Q: What does r2SCAN give for AuNbPdZn [P4mm]?
A: The product of resistivity and electron mean free path along the least favourable axis is 18.5 ×10⁻¹⁶ Ω m².

Q: What does r2SCAN give for PrIrP [I41md]?
A: The total DOS at the Fermi energy calculated with SOC is 0.61 per eV per atom.

Q: What does r2SCAN give for a neutral Sb vacancy defect in Au₃Ca₄Sb [I4/mmm] (32-atom cell, from the pure elements) (remark: doubtful)?
A: The defect formation energy is 2.22 eV.

Q: What does r2SCAN with hybrid band edges give for amorphous Al0.8Si0.2O0.97N0.42 on GaN (remark: a learned potential made the glass)?
A: The VBO (semiconductor relative to the insulator) is 0.28 eV.

Q: What does r2SCAN give for SrScMg2 [P4/mmm]?
A: The Sc 3d electron count per atom (filled states) is 2.1 and the Sc 3d-band center vs. EF (occupied states) is -0.86 eV.

Q: What does r2SCAN give for KZnB3O6 [P-1] (at 300 K)?
A: The CV per unit volume is 2.01 MJ/(m³ K).

Q: What does r2SCAN give for Ba₁₅EuO₄₀Sc₁₆ [Pm]?
A: The shear modulus G is 53 GPa and the modulus of elasticity in tension is 137 GPa.

Task: estimate the r2SCAN result for Ag₂CaSe₂ [P3̄m1].
Answer: electron band mass 0.14 m_e

Task: estimate the LDA result for CaMg₂P₂ [P3̄m1].
Answer: minimum optical phonon frequency ω_min at the Γ point (imaginary modes negative) 167.6 cm^-1

Task: estimate the r2SCAN result for VB on diamond(001).
Answer: specific interface energy γi 4.90 J m-2

Task: estimate the r2SCAN+rVV10 result for In₃S₂Se₂ [C2/m].
Answer: formation energy from the elements -0.68 eV atom⁻¹

Q: What does r2SCAN+rVV10 give for W3MoSe8 [P-6m2] (+2.4% biaxial strain in the (0001) plane, other dimensions held)?
A: The minimum optical phonon frequency ω_min at the Γ point (imaginary modes negative) is 13.71 cm^-1.

Q: What does r2SCAN give for Ag₃FO₄Se [P4̄3m]?
A: The shear modulus G is 5.5 GPa, the modulus of elasticity in tension is 16.1 GPa, the Poisson's ratio is 0.46, the calculated density is 6.08 g cm⁻³, the bulk modulus is 71.4 GPa and the elastic anisotropy index Aᵁ is 1.0.

Task: estimate the r2SCAN+rVV10 result for CeCsS₃Zn [Cmcm].
Answer: mean Bader charge on cesium atoms 0.82 e, mean Bader charge on cerium atoms 1.88 e, mean Bader charge on zinc atoms 0.85 e and mean Bader charge on sulfur atoms -1.18 e

Task: estimate the r2SCAN result for NiCu5 [C2/m].
Answer: interband imaginary permittivity ε″ at 0.5 eV 23, interband imaginary permittivity ε″ at 0.75 eV 19, interband imaginary permittivity ε″ at 1 eV 22, interband imaginary permittivity ε″ at 1.25 eV 25, interband imaginary permittivity ε″ at 1.5 eV 23 and interband imaginary permittivity ε″ at 2 eV 15

Q: What does r2SCAN+rVV10 give for Ca₃HNaSb₂ [Immm]?
A: The Sb 5s electron count per atom (filled states) is 1.8, the band center ε_5s − E_VBM of occupied Sb states is -8.24 eV, the Sb 5p electron count per atom (filled states) is 5.0, the band center ε_5p − E_VBM of occupied Sb states is -1.32 eV, the H 1s electron count per atom (filled states) is 1.6 and the band center ε_1s − E_VBM of occupied H states is -3.96 eV.

Task: estimate the r2SCAN result for Ga₃Sr₃Zn₂ [Cmcm].
Answer: interband imaginary permittivity ε″ at 0.5 eV 58, interband imaginary permittivity ε″ at 0.75 eV 40, interband imaginary permittivity ε″ at 1 eV 21, interband imaginary permittivity ε″ at 1.25 eV 21, interband imaginary permittivity ε″ at 1.5 eV 22 and interband imaginary permittivity ε″ at 2 eV 17

Task: estimate the r2SCAN result for H₇K₃Ru [Fmm2].
Answer: average Bader volume per K atom 21.3 Å³, average Bader volume per Ru atom 17.5 Å³ and average Bader volume per H atom 9.8 Å³

Q: What does r2SCAN give for the Mössbauer hyperfine parameters of 193Ir in CaIrZn [Imma]?
A: The Ir isomer shift δ (vs. Ir metal) is 0.44 mm/s.

Task: estimate the PBEsol+DMFT at 600 K with a fixed double counting result for Co7PtB [F-43m] (double counting: fixed, bands: pbesol, kelvin: 600).
Answer: magnetic-ion character at the poorer band edge in DMFT, set to 0 if gapless or if a wide band determines the gap 0.00 % and average long-lived magnetic moment of the Co atoms from DMFT 0.73 Bohr magnetons

Task: estimate the r2SCAN+rVV10 with HSE06 band edges result for Sr-terminated orthorhombic perovskite-type SrSnO₃(010) with an Ir(111) overlayer.
Answer: n-type Schottky barrier 1.17 eV

Task: estimate the HSE06 result for Ge₃SiTe₄ [Pmn2₁].
Answer: calculated direct band gap 0.48 eV

Q: What does r2SCAN+SOC give for n-type carriers in alpha-quartz-type beryllium fluoride?
A: The Seebeck coefficient at 600 K and a carrier concentration of 1e+18 cm⁻³ is -528 uV/K, the Seebeck coefficient at 600 K and a carrier concentration of 1e+19 cm⁻³ is -331 uV/K and the Seebeck coefficient at 600 K and a carrier concentration of 1e+20 cm⁻³ is -149 uV/K.

Task: estimate the r2SCAN result for Ni₂YZn₁₀ [Fmmm].
Answer: plasma frequency 4.41 eV, rms Fermi velocity ⟨v_F²⟩^(1/2) 5.29 ×10⁵ m/s, ρ0 × λ 14.6 ×10⁻¹⁶ Ω m², lowest Drude plasma frequency 4.23 eV, largest principal value of ωp 4.50 eV and ρλ product along the best axis 14.3 ×10⁻¹⁶ Ω m²

Task: estimate the r2SCAN+rVV10 result for C6H11Cl5OZr [P-1].
Answer: average volume per atom 13.2 Å3/atom
Experiment gives C6H11Cl5OZr (P-1) a volume of 13.73 Å³/atom (123 K, diffraction).

Q: What does r2SCAN give for AsNiSc₂ [Amm2]?
A: The single-crystal elastic constant C11 is 185 GPa, the single-crystal elastic constant C12 is 79.0 GPa, the single-crystal elastic constant C13 is 81.3 GPa, the single-crystal elastic constant C22 is 174 GPa, the single-crystal elastic constant C23 is 58.8 GPa and the single-crystal elastic constant C33 is 199 GPa.

Task: estimate the r2SCAN+rVV10 result for Cl₁₂La₇Re [R3̄].
Answer: Cl 3p electron count per atom (filled states) 5.4 and band center ε_3p − E_VBM of occupied Cl states -5.72 eV

Q: What does r2SCAN+U give for Ni₂O₆PdTi [R3]?
A: The Curie temperature (Tc) is 30 K, the mean-field estimate of the ordering temperature is 41 K, the Weiss constant θ is -43 K and the bandwidth of the spin-wave dispersion is 12 meV.

Task: estimate the optPBE-vdW result for a two-dimensional structure of Pt₂Se₈SnTa [Pm] (2 layers).
Answer: energy of cleavage 0.33 J m-2

Q: What does r2SCAN give for ZrPdPt4 [C2/m]?
A: The electronic density of states at the Fermi level N(EF) is 0.56 per eV per atom.

Q: What does r2SCAN+U give for CoGaMgO₄ [P4₁22] (at 300 K)?
A: The third-order anharmonic force in classically sampled thermal configurations as a percent of the harmonic force is 14, the percentage contribution of four-phonon processes to the scattering of heat-carrying phonons is 2 and the coherence contribution to lattice thermal conductivity in percent is 1.

Q: What does r2SCAN+U give for Fe2OBr2 [Fddd]?
A: The E_hull is 49 meV per atom and the calculated density is 5.08 g cm⁻³.